Cu2PaRb2Te4 (C2/m, No. 12) was studied in r²SCAN+rVV10, where its largest spin moment within a sphere equals 1.07 μB.
The (011) surface of LaYTe3 (Cmcm) (ending in Te over Te and Te, from the bulk band edges) was studied in r²SCAN+rVV10, where its surface ionization energy equals 5.40 eV.
Ir2NbSb2Sc (Pmn2_1, No. 31) was studied in r²SCAN (remark: signs depend on the cell's orientation), where its second-harmonic coefficient (d31) equals 36.8 pm/V, its second-harmonic coefficient (d32) equals -35.2 pm/V and its second-harmonic coefficient (d33) equals -30.7 pm/V.
Cu15Gd7LiO32Ta (P1, No. 1) was studied in r²SCAN+U, where its shear modulus equals 69 GPa and its Young's modulus equals 182 GPa.
Within r²SCAN+rVV10, NaBC6H3F5 (P21) is found to have a hole density of states mass of 6.4 m_e, an effective density of valence states at 300 K of 4e+20 per cm³ and a distance to the next valence band of 0.00 eV.
Within HSE06 + spin-orbit coupling, Ag2GeMgTe4 (I-42m, No. 121) is found to have a undoped Seebeck coefficient with scattering by density of states (300 K) of -931 μV/K, a undoped Seebeck coefficient with scattering by density of states (600 K) of -461 μV/K and a undoped Seebeck coefficient with scattering by density of states (900 K) of -279 μV/K.
Within r²SCAN, YPtP (P63/mmc) is found to have a field gradient Vzz (P) of -3.68 ×10²¹ V/m² and a field gradient's asymmetry (P) of 0.00.
Within r²SCAN, Ga2IrNi9 (P4/mmm, No. 123) is found to have a states at the Fermi level of 0.91 per eV per atom.
Co2Sn3 (C2/c, No. 15) was studied in r²SCAN, where its sizes of spin moments (with spin-orbit coupling, Co) equals 0.63 μB.
SrSnTi2O6 (R3) (on the lattice of SrSnHf2O6) was studied in G0W0+BSE, where its binding energy of the lowest direct exciton equals 0.473 eV and its refractive index at 589 nm with excitons equals 2.287.
The Mössbauer hyperfine parameters of 119Sn in Au4BaSn12 (Im-3, No. 204) was studied in r²SCAN, where its isomer shift against CaSnO3 or SnO2 (Sn) equals 2.23 mm/s, its quadrupole splitting (Sn) equals 0.74 mm/s, its field gradient Vzz (Sn) equals -8.38 ×10²¹ V/m² and its field gradient's asymmetry (Sn) equals 0.62.
The (010) surface of CuLaO3 (Pbcm, No. 57) (slab thickness = 12.6 Å) was studied in vdW-DF-C09, where its surface electron affinity equals 4.24 eV.
Within r²SCAN, TaRhAl (Imma) is found to have a density of states within about 0.2 eV of the Fermi level of 0.913 states/eV per atom.
In experiments on In2O3 (Ia-3), the thermal conductivity is 13.1 W/(m K) (300 K). Within r²SCAN, In2O3 (Pbcn, No. 60) (temp. 300 K) is found to have a lattice thermal conductivity of 12 W/(m K), an isotopically pure lattice thermal conductivity of 12 W/(m K), a lattice thermal conductivity in 100 nm grains of 6.3 W/(m K), a lattice thermal diffusivity of 4.4 mm²/s, an isochoric heat capacity of 2.68 MJ/(m³ K) and a heat capacity weighted anharmonic linewidth percent of frequency of 1.9.
Within HSE06, a H interstitial in Ag2CdSiTe4 (I-42m, No. 121) is found to have a transition level above valence band (+1/-1) of 0.58 eV and a transition level below conduction band (+1/-1) of 0.53 eV.
The (100) surface of MgO6RhSr2 (I4/m, No. 87) (slab thickness = 5.5 Å) was studied in PBEsol (remark: not the ground state), where its largest spin moment on one atom equals 1.000 μB, its density of states within about 0.2 eV of the Fermi level equals 0.432 states/eV per atom and its spin polarisation near the Fermi level equals -16.23 %.